rev-vdW-DF2 gives RbO (space group P6₃/mmc) a volume of 20.9 Å³/atom.

r2SCAN+rVV10 predicts that Mn2GeTe3 (space group Pmn21) has a volume of 28.8 Å³/atom.

r2SCAN meta-GGA predicts that TiNbS₄ (space group P2/m) has a volume of 20.2 Å³/atom.

r2SCAN meta-GGA gives LaRe₄B₄ (space group P4₂/n) a volume of 13.2 Å³/atom.

In experiments on TiN (Fm-3m), the volume is 9.49 Å³/atom (diffraction). GGA-PBEsol predicts that titanium nitride has a volume of 9.3 Å³/atom.

r2SCAN+U predicts that Zn2FeRuO6 (space group R3) has a volume of 10.3 Å³/atom.

In experiments on BaSe (Fm-3m), the volume is 35.94 Å³/atom (diffraction). GGA-PBEsol predicts that rock salt barium selenide (space group Fm3̄m) has a volume of 35.3 Å³/atom.

r2SCAN meta-GGA predicts that MgB₂C₂ (space group P3̄m1) has a volume of 7.4 Å³/atom.

Experimentally, unstrained Ir (Fm-3m) has a volume of 14.15 Å³/atom (diffraction). r2SCAN meta-GGA predicts that iridium (+3% biaxial strain parallel to (001)) has a volume of 14.7 Å³/atom.

r2SCAN+U gives CrVO₅ (space group P4/n) a volume of 12.6 Å³/atom.

HSE06 hybrid DFT gives NaLiWO4 (space group R-3) a volume of 15.9 Å³/atom.

Experimentally, unstrained YAs (Fm-3m) has a volume of 24.21 Å³/atom (diffraction). optB86b-vdW gives rock salt yttrium arsenide (space group Fm3̄m) (-1.5% biaxial strain parallel to (001)) a volume of 23.6 Å³/atom.

r2SCAN meta-GGA predicts that Mn₂BeSi₃ (space group P4mm) has a volume of 10.5 Å³/atom.

Experimentally, CdGeO3 (C2/c) has a volume of 12.98 Å³/atom (diffraction). r2SCAN meta-GGA predicts that perovskite-type cadmium metagermanate has a volume of 10.3 Å³/atom.

Experimentally, MgCO3 (R-3c) at ambient pressure has a volume of 9.31 Å³/atom (297 K, diffraction). rev-vdW-DF2 predicts that magnesite (magnesium carbonate) (under 9 GPa) has a volume of 8.9 Å³/atom.

r2SCAN+rVV10 gives RaAuBi (space group P-6m2) a volume of 34.3 Å³/atom.

Experiment gives LiAlSiO4 (Pna21) a volume of 11.54 Å³/atom (diffraction). HSE06 hybrid DFT predicts that LiAlSiO₄ (space group I4̄) has a volume of 11.6 Å³/atom.

r2SCAN meta-GGA predicts that SrAlHO₂ (space group P4/mmm) has a volume of 10.5 Å³/atom.

Experimentally, unstrained LiTiS2 (P-3m1) has a volume of 16.03 Å³/atom (diffraction). GGA-PBEsol predicts that 1T-LiTiS2 (space group P-3m1) (+1.6% biaxial strain in the (11-20) plane) has a volume of 15.6 Å³/atom.

r2SCAN meta-GGA gives CsMgAuTe2 (space group Cmme) a volume of 36.4 Å³/atom.

r2SCAN meta-GGA predicts that PdPtSe₂ (space group P4₂/m) has a volume of 20.0 Å³/atom.

MACE-MPA-0+D3(BJ) (machine-learned potential) predicts that B₂PSb (space group R3m) (+1% biaxial strain parallel to (0001)) has a volume of 14.9 Å³/atom.

As measured, YS (Fm-3m) has a volume of 20.65 Å³/atom (diffraction). GGA-PBEsol gives rock salt yttrium monosulfide (space group Fm3̄m) a volume of 20.3 Å³/atom.

r2SCAN+rVV10 gives ThAsSe (space group I4/mmm) a volume of 24.1 Å³/atom.